{"compound": "Mg2C3", "space_group": "Pnnm, #58", "system": "Ni dopant on a C site (Ni_C) (2-fold site), 1 in every 24 substituted", "method": "HSE06", "calculated widest gap near the Fermi level [eV]": 1.092, "calculated gap between filled and empty levels [eV]": 1.006}
{"compound": "wurtzite-stannite ZnCu2SiSe4", "system": "B dopant on a Si site (B_Si), 1 in every 4 substituted", "method": "HSE06", "calculated widest gap near the Fermi level [eV]": 1.710, "calculated gap between filled and empty levels [eV]": 0.000, "experimental value": "ZnCu2SiSe4 (Pmn21): band gap = 2.35 eV (roughly, a direct gap, at room temperature, by electrolyte electroreflectance, on a single crystal)"}
{"compound": "Hg2CdS3", "space_group": "Cm, #8", "system": "neutral Hg vacancy (V_Hg), 30 atoms/cell", "method": "r2SCAN", "calculated widest gap near the Fermi level [eV]": 0.725, "calculated gap between filled and empty levels [eV]": 0.000}
{"compound": "Au2Rb4O", "space_group": "C2/m, #12", "system": "neutral Au vacancy (V_Au), 35 atoms/cell", "method": "PBEsol", "remark": "doubtful: it relaxed to a cell whose proportions differ from the given one's by over 8%", "calculated widest gap near the Fermi level [eV]": 0.619, "calculated gap between filled and empty levels [eV]": 0.000}
{"compound": "Al5Ga3As8", "space_group": "Pm, #6", "method": "HISS+SOC", "calculated widest gap near the Fermi level [eV]": 2.228, "calculated gap between filled and empty levels [eV]": 2.228}
{"compound": "GaAl5As3Sb3", "space_group": "Pmm2", "system": "Si substituting for Sb (site 1 of 3), 1 in 6", "method": "HSE06", "calculated widest gap near the Fermi level [eV]": 1.042, "calculated gap between filled and empty levels [eV]": 0.000}
{"compound": "Ti3PbO7", "space_group": "P21/m, #11", "system": "Sc dopant on a Ti site (Sc_Ti) (site 3 of 3), 1 in every 12 substituted", "method": "PBEsol", "remark": "doubtful: the moment doesn't fit the electron count, so bands are partly filled on this k-mesh", "calculated widest gap near the Fermi level [eV]": 1.866, "calculated gap between filled and empty levels [eV]": 0.000}
{"compound": "AlPSiS", "system": "neutral Si vacancy in a sheet, 48-atom cell", "method": "HSE12s", "calculated widest gap near the Fermi level [eV]": 1.561, "calculated gap between filled and empty levels [eV]": 0.690, "net spin moment of the cell [μB]": 2, "largest spin moment on one atom [μB]": 0.209}
{"compound": "NbAg3Se2Te2", "space_group": "Cmm2, #35", "system": "neutral Nb antisite on the Te site (Nb_Te), 32 atoms/cell", "method": "r2SCAN", "calculated widest gap near the Fermi level [eV]": 0.346, "calculated gap between filled and empty levels [eV]": 0.346}
{"compound": "ZnSe", "space_group": "Cm, #8", "system": "Cd dopant on a Zn site (Cd_Zn) (site 3 of 6), 1 in every 18 substituted", "method": "DD-RSH-CAM", "calculated widest gap near the Fermi level [eV]": 2.784, "calculated gap between filled and empty levels [eV]": 2.784, "experimental value": "undoped ZnSe (F-43m): band gap = 2.8 eV (0 K)"}
{"compound": "HfGeSiN4", "space_group": "I212121, #24", "method": "r2SCAN", "calculated widest gap near the Fermi level [eV]": 3.103, "calculated gap between filled and empty levels [eV]": 3.103}
{"compound": "AgLaSrS2Te", "space_group": "Cmcm, #63", "method": "TASK", "calculated widest gap near the Fermi level [eV]": 2.083, "calculated gap between filled and empty levels [eV]": 2.083}
{"compound": "Al3In3P2As4", "space_group": "P3m1, #156", "system": "neutral P antisite on the As site (P_As) (site 4 of 4), 48 atoms/cell", "method": "HSE06", "calculated widest gap near the Fermi level [eV]": 1.328, "calculated gap between filled and empty levels [eV]": 1.328}
{"compound": "WCa2SrN4", "space_group": "Pmn21, #31", "system": "neutral W vacancy (V_W), 32 atoms/cell", "method": "HSE06", "calculated widest gap near the Fermi level [eV]": 2.192, "calculated gap between filled and empty levels [eV]": 2.192}
{"compound": "monoclinic Ga2S3", "method": "DSH", "calculated widest gap near the Fermi level [eV]": 3.529, "calculated gap between filled and empty levels [eV]": 3.529, "experimental value": "band gap = 3.2 eV"}
{"compound": "La2W2O9", "space_group": "P-1", "system": "P substituting for O (site 7 of 9), 1 in 18", "method": "HLE17", "calculated widest gap near the Fermi level [eV]": 1.144, "calculated gap between filled and empty levels [eV]": 1.144}